First-principles data

Formula & Space group & Case & Theory & Remark & Result & expt. \\
\hline
C₇H₇Cl₂CuN₇ & P1̄, No. 2 & at p = 3 GPa & r2SCAN+D3(BJ) & - & total magnetic moment per atom 0.0 μB per atom & - \\
gallium aluminum telluride Ga₂AlTe₃ & C2/m, No. 12 & - & HSE06 & - & electronic part of the relative permittivity (ε_el) 7.84; real part of the refractive index 2.80; linear birefringence 0.336; normal-incidence reflectance below the band gap 0.224; α_e 30.7 Å³ per formula unit & - \\
titanium cobalt palladium antimonide Ti₈Co₂PdSb₄ & I4̄2m, No. 121 & - & r2SCAN & - & average volume of titanium atoms by Bader partitioning 11.8 Å³; average volume of cobalt atoms by Bader partitioning 17.6 Å³; average volume of palladium atoms by Bader partitioning 21.3 Å³; average volume of antimony atoms by Bader partitioning 28.4 Å³ & - \\
calcium iron americium oxide CaFeAmO₄ & Cmc2₁, No. 36 & - & HSE06 & - & max. abs. magnetic moment per Am atom (within atomic spheres) 5.34 μB; max. abs. magnetic moment per Fe atom (within atomic spheres) 3.93 μB; max. abs. magnetic moment per O atom (within atomic spheres) 0.13 μB & - \\
CH₅ClNO₃PZn & P2₁/c, No. 14 & - & r2SCAN+rVV10 & - & volume per atom 11 Å³ per atom & volume 11.09 Å³/atom (diffraction) \\
FeSbS & P2₁/c, No. 14 & - & r2SCAN + spin-orbit coupling & The undoped crystal's own electrons and holes change the coefficient by 10 μV/K or more up to 10¹⁸ per cm³ at 600 K and up to 10²⁰ at 900 K, and the second set's often at heavier doping and lower temperature too. Those values, of which some even have their sign reversed, hang on the gap, and on giving electrons and holes the same relaxation time. r2SCAN usually makes a gap too narrow & S (undoped, highest-σ direction, 600 K) -148 μV K⁻¹; S (undoped, highest-σ direction, 900 K) -143 μV K⁻¹; intrinsic thermopower along the second most conductive direction at 600 K 115 μV K⁻¹; intrinsic thermopower along the second most conductive direction at 900 K -20 μV K⁻¹; Seebeck coefficient S of the undoped material at 600 K along the principal axis of lowest conductivity -70 μV K⁻¹; Seebeck coefficient S of the undoped material at 900 K along the principal axis of lowest conductivity -236 μV K⁻¹ & - \\
As₂Te₃ (diarsenic tritelluride) & P2₁/c, No. 14 & - & a photodiode's simulation (drift-diffusion, with HSE06's gap and AMSET on r2SCAN's bands) & - & QE (λ = 355 nm) 100 % & - \\
Rb₆TeSe₅ & P31m, No. 157 & - & HSE06 & - & threshold energy for strong absorption (10 per micrometer) 4.010 eV; R(589 nm) 10.73 %; optical constant n at 589 nm 1.974; optical extinction coefficient at a wavelength of 589 nm 0.005; optical constant n at 193 nm 2.347; optical extinction coefficient at a wavelength of 193 nm 0.961 & - \\